First-principles data

* gallium(III) antimonide: r2SCAN, corrected for spin-orbit coupling E_f -0.23 eV per atom [observed: formation enthalpy = -41.8 kJ/mol (298 K)]
* Y4Ir7Sn6 (Im-3m): r²SCAN E_f -0.77 eV per atom
* Sn2Se3Te (P3m1): rev-vdW-DF2 E_f -0.24 eV per atom
* rhombohedral aluminium monoselenide (R3m, no. 160): r2SCAN+D4 E_f -0.82 eV per atom
* hexagonal CsGdO2 (P6_3/mmc, no. 194): r²SCAN E_f -2.81 eV per atom
* LiBH4 (Pnma): revPBE+D3 E_f -0.32 eV per atom [observed: formation enthalpy = -184 kJ/mol (298 K)]
* wurtzite CdSe (P63mc): HSE06+D3 E_f -0.69 eV per atom [observed: formation enthalpy = -32.6 kcal/mol (300 K)]
* monoclinic Sr2In2Bi3 (C2/m, no. 12): r2SCAN+rVV10 E_f -0.60 eV per atom
* monoclinic Sc6Zr2O (C2/m, no. 12): r²SCAN E_f -0.66 eV per atom
* hexagonal Mg5B2 (P-6m2, no. 187): r²SCAN E_f -0.07 eV per atom
* A15 Cr3Pt: HSE (remark: doubtful: it includes the strain energy of another functional's geometry) E_f 0.94 eV per atom
* hexagonal Ag2AlGaO4 (P-6m2, no. 187), 2 + 2 superlattice: DFT-LDA (remark: doubtful: it includes the strain energy of another functional's geometry) E_f -1.86 eV per atom
* rhombohedral Al7NP3As3 (R3m, no. 160): HSE (remark: doubtful: it includes the strain energy of another functional's geometry) E_f -0.61 eV per atom
* cubic NiRhZnAl (F-43m, no. 216): r²SCAN E_f -0.64 eV per atom
* CaScCu2Si2 (P-3m1): HSE E_f -0.55 eV per atom
* tetragonal MoAu3Zn2 (P4/mmm, no. 123): OFR2 (remark: doubtful: it includes the strain energy of another functional's geometry) E_f -0.03 eV per atom
* trigonal InGa3As3Sb (P3m1, no. 156): PET-MAD-S 1.6 (machine-learned potential) E_f -0.34 eV per atom
* tetragonal ZrTiInAl (P4mm, no. 99): r²SCAN E_f -0.39 eV per atom
* orthorhombic calcium dioxide (Immm, no. 71): r²SCAN E_f -2.14 eV per atom [observed: CaO2 (I4/mmm): formation enthalpy = -157.4 kcal/mol]
* trigonal Be3Cd3SeTe5 (P3m1, no. 156): vdW-DF2 E_f -0.32 eV per atom
* orthorhombic Sc2Mn4SiGeC2 (Amm2, no. 38): r²SCAN E_f -0.44 eV per atom
* Mo3S3SeTe2 (Cm): rev-vdW-DF2 E_f -0.70 eV per atom
* tetragonal Rb5Hg19 (I4/m, no. 87): r²SCAN E_f -0.24 eV per atom
* Hg2GeTe4 (I-4): GGA-PBEsol E_f -0.09 eV per atom
* tetragonal TaW2Mo5 (P4_2/mmc, no. 131): r²SCAN E_f -0.08 eV per atom
* Ta2WTi2C5 (P3m1): optPBE-vdW E_f -0.26 eV per atom
* C15 GdIr2: HSEsol E_f -0.82 eV per atom [observed: formation enthalpy = -210 kJ/mol (powder, direct synthesis calorimetry)]
* orthorhombic Ba2SmInTe5 (Cmc2_1, no. 36): vdW-DF2 E_f -1.38 eV per atom
* orthorhombic dicalcium stannate (Pnma, no. 62): r²SCAN E_f -2.61 eV per atom
* rhombohedral ZnReO3 (R32, no. 155): r²SCAN E_f -1.48 eV per atom
* orthorhombic Mg3Te2Se (Immm, no. 71): PBEsol+D3(BJ) E_f -0.97 eV per atom
* monoclinic Pb2Cd2SeTe3 (Pm, no. 6): GGA-PBEsol E_f -0.34 eV per atom